Simulation summary

ordered Sn0.25Si0.25Ge0.5 (P3m1), uniaxial [1-100] strain of +3% by r2SCAN meta-GGA → lowest zone-center optical phonon frequency (negative if imaginary) 35.75 cm^-1
RhLuF6 (Fm-3m) by r2SCAN meta-GGA → mean atoms-in-molecules (AIM) basin volume for Lu 11.9 Å³, mean atoms-in-molecules (AIM) basin volume for Rh 11.9 Å³, mean atoms-in-molecules (AIM) basin volume for F 16.1 Å³
C17H11ClO2 (P21) by r2SCAN+rVV10 → per-atom electron population of the occupied Cl(3p) states 5.0, occupied Cl 3p band centre relative to the VBM -3.71 eV
CoCs3Cl7 (P21/c) by r2SCAN+U+rVV10 → energy separation between the spin-up and spin-down valence band maxima 0.11 eV, opposite-spin conduction band edge above the CBM 1.12 eV
NiAsO2 (P1) by r2SCAN+U → electron effective mass along the a axis 0.79 m₀, electron effective mass m_e* at 19° from the (001) normal 4.7 m₀, effective mass m_n* for electrons 22° away from [1−1−1] 13 m₀
TiAg6Al5 (Cmmm) by SOGGA → density of electronic states g(E) within roughly 0.4 eV on either side of the Fermi level 0.458 states/eV per atom
AlCu4Pt5 (P4/mmm) by r2SCAN meta-GGA → ħω_p 4.43 eV, v_F,rms 4.76 ×10⁵ m/s, electrical resistivity times electron MFP 14.0 ×10⁻¹⁶ Ω m², plasma frequency along the direction where it is lowest 4.11 eV, largest intraband plasma frequency 4.58 eV, ρλ product along the best axis 12.5 ×10⁻¹⁶ Ω m²
Y2ScPd5Al2 (P4/mbm) by r2SCAN meta-GGA → volume-normalized absorption cross section of a small nanosphere in water (400–700 nm) 28 μm²/μm³, volume-normalized absorption cross section of a small nanosphere in water (700–1350 nm) 6.6 μm²/μm³
SnCdCu2SeS3 (Cm), (20-1) surface, CdSnS2-terminated, with Cu2SeS beneath by r2SCAN meta-GGA → workfunction 5.20 eV
ZnSO4 (I-4) by r2SCAN meta-GGA → average volume per atom 14.9 Å3/atom [measured: ZnSO4 (Pnma): volume 11.48 Å³/atom (diffraction)]
OsScRa2O6 (Fm-3m) by r2SCAN shifted to the HSE06 gap → static refractive index n(0) 2.33, ε_inf 5.45, real part of the complex refractive index at 589 nm 2.55, energy at which direct absorption first reaches 1 per micrometre 2.62 eV, calculated energy difference ΔE (absorption onset minus band gap) 0.85 eV, energy at which direct absorption first reaches 10 per micrometre 2.71 eV
Sr3LaTi4O12 (Amm2) by r2SCAN+U → μ_0M 0.048 T, spin polarisation P(E_F) 88 %